In3UBr7 in P1 was studied in r²SCAN+U shifted to the HSE06 gap, where its principal refractive index at 589 nm (axis inclined 37° to c) equals 2.25, its real part of the refractive index at 589 nm with the electric field 34° off the b axis equals 2.37 and its RI at 589 nm (vibration direction 39° from a) equals 2.44.
Fr3Al2H9 in P63/mmc was studied in DFT-r2SCAN, where its formation energy equals -0.30 eV/atom.
K3SmAs2S8 in C2/c, No. 15 was studied in DFT-HSE06 (remark: 4f levels left out), where its computed VBM–CBM gap equals 2.91 eV. Measurements on it find a band gap of 2.2 eV (UV/vis/NIR spectroscopy).
Within r²SCAN + spin-orbit coupling, In7Te10 in R32 (remark: The undoped crystal's own electrons and holes change the coefficient by 10 μV/K or more up to 10¹⁸ per cm³ at 900 K, and the second set's often at heavier doping and lower temperature too. Those values hang on the gap, and on giving electrons and holes the same relaxation time. r2SCAN usually makes a gap too narrow. In the DFT code and without spin-orbit coupling, HSE06 gives these bands a gap of 1.72 eV) is found to have an undoped Seebeck coefficient at 600 K in the density-of-states scattering model of -358 μV K⁻¹.
KLiHgSe2 in C2/m was studied in r²SCAN+rVV10 shifted to the HSE06 gap, where its computed E$_{onset}$ − E$_g$ equals 0.03 eV, its lowest photon energy with direct absorption coefficient α$_{dir}$ ≥ 10 μm⁻¹ equals 2.38 eV, its 589 nm absorption coefficient due to k-conserving transitions equals 5.9 per μm and its limiting efficiency of a 0.5-micrometre-thick solar cell based on the direct absorption spectrum equals 28.8 %.
Within DFT-r2SCAN, CrAu$_8$ in #139 is found to have a ħω_p (intraband, unscreened) of 6.08 eV, a lowest bare plasma energy over all polarisations of 6.01 eV, a localised surface plasmon Q factor (−ε$_1$/ε$_2$) for 633 nm light of 1.2, an opaque-surface solar absorptance α$_{sol}$ of 28 %, a visible transmittance T$_{vis}$ at a film thickness of 10 nm of 40 % and a hyperbolic bandwidth of 0.00 eV.
Within DFT-r2SCAN, Zr3O in R-3c is found to have a formation energy of -1.52 eV/atom.
Within DFT-r2SCAN, Hf2OCl5 in I4/mmm (+1% biaxial strain in the (001) plane) is found to have a volume per atom of 27.8 Å³ per atom.
A vacancy on the oxygen sublattice (V$_{O}$) in Zn$_3$(AsO$_4$)$_2$ in #14 (Wyckoff position 4e at (0.28, 0.64, 0.47)) was studied in DD-RSH-CAM (remark: further charges may be stable), where its trap level E$_t$ − E$_v$ (+2/0) equals 3.93 eV and its trap depth E$_c$ − E$_t$ (+2/0) equals 2.80 eV.
Within rVV10, C$_2$H$_6$Hg in #14 (at p = 2 GPa) is found to have a m$_e$* of 0.77 m_e.
Na$_2$PrHoSe$_4$ in #10 was studied in r²SCAN+rVV10, where its m$_e$* equals 0.52 m_e.
CuSeO4·5H2O in P-1 was studied in r²SCAN+rVV10, where its elastic modulus c$_{44}$ equals 12.2 GPa, its elastic modulus c$_{55}$ equals 18.1 GPa, its elastic modulus c$_{66}$ equals 20.0 GPa, its elastic modulus c$_{14}$ equals -0.2 GPa, its elastic modulus c$_{15}$ equals -1.6 GPa and its elastic modulus c$_{16}$ equals 3.0 GPa.
Within DFT-r2SCAN, a neutral vacancy on the molybdenum sublattice (V$_{Mo}$) in Hf$_2$Mo$_3$Si in #194 (36 atoms per supercell, pure elements as reference) is found to have a defect formation energy of 2.85 eV.
Cd$_3$ZnO$_4$ in #215 was studied in DFT-r2SCAN, where its slope of ω(P) for the highest-energy phonon equals 6.5 cm-1/GPa, its Grueneisen coefficient of the highest-lying vibrational mode equals 1.50, its lowest Grüneisen parameter among modes from 50 cm-1 upward equals -2.7 and its bulk modulus equals 117 GPa.
Within r²SCAN+rVV10, FrPb2Cl5 in I4/mcm is found to have a formation energy of -1.69 eV/atom.
Ba$_2$NiLi$_3$Si$_2$ in #156 was studied in DFT-r2SCAN, where its density of states within about 0.2 eV of the Fermi energy equals 0.404 states/eV per atom, its G$_{Hill}$ equals 15.89 GPa, its E$_{Hill}$ equals 41.95 GPa, its elastic stiffness coefficient c$_{11}$ equals 90.87 GPa, its elastic stiffness coefficient c$_{12}$ equals 28.41 GPa and its elastic stiffness coefficient c$_{13}$ equals 10.07 GPa.
KGeH$_3$ in #11 was studied in r²SCAN shifted to the HSE06 gap, where its long-wavelength refractive index equals 1.93, its electronic part of the relative permittivity (ε$_{el}$) equals 3.71, its refractive index at 589 nm equals 2.03, its long-wavelength Δn equals 0.035, its 589 nm birefringence equals 0.062 and its constringence equals 11.
ZnCoON in #129 was studied in DFT-r2SCAN, where its magnitude of the Co quadrupole coupling constant equals 135 MHz, its highest Co NQR frequency equals 28.8 MHz, its electric field gradient V$_{zz}$ at O equals -2.37 ×10²¹ V/m², its quadrupole asymmetry parameter for oxygen equals 0.22, its magnitude of the O quadrupole coupling constant equals 1.47 MHz and its highest O NQR frequency equals 0.436 MHz.
La3YRh8 in R3m was studied in DFT-r2SCAN, where its (ρλ)_max (worst transport axis) equals 20.9 ×10⁻¹⁶ Ω m².
Within DFT-r2SCAN, Sc$_3$AsTe$_2$(131) surface in #12 is found to have a surface energy per unit area of 0.50 J/m^2.
Ti$_3$Rh$_2$Pt in #123 was studied in DFT-r2SCAN (remark: metallic, and in good metals electrons carry most of the heat), where its ratio of bulk to shear moduli (K/G) equals 2.94, its v$_l$ equals 5.34 km s⁻¹, its transverse acoustic velocity equals 2.58 km s⁻¹, its average speed of sound equals 2.90 km s⁻¹, its T$_D$ equals 350 K and its lower limit of lattice thermal conductivity equals 0.96 W m⁻¹ K⁻¹.
Within DFT-HSE06, the (01-12) surface of Ba10(PO4)6S in P-3 (ending in BaO (out of Ba3O) over O, O (out of PO3), half a plane of Ba, PO2 (out of PO3), 2 Ba (out of Ba3O) and Ba, from the bulk band edges) is found to have a surface electron affinity (EA) of 0.31 eV.
Within DFT-HSE06, CsRbCO$_3$ in #15 is found to have a computed min. direct gap of 5.52 eV and a computed E$_{gap}$ with SO coupling of 5.53 eV.
Within DFT-r2SCAN, Sc4GaSiN2 in P-6m2 is found to have a Sc 3d PDOS at E$_F$ (states/eV/Sc atom) of 0.63, a Ga 4s PDOS at E$_F$ (states/eV/Ga atom) of 0.033, a Ga 4p PDOS at E$_F$ (states/eV/Ga atom) of 0.33, a Si 3p PDOS at E$_F$ (states/eV/Si atom) of 0.18 and a N 2p PDOS at E$_F$ (states/eV/N atom) of 0.021.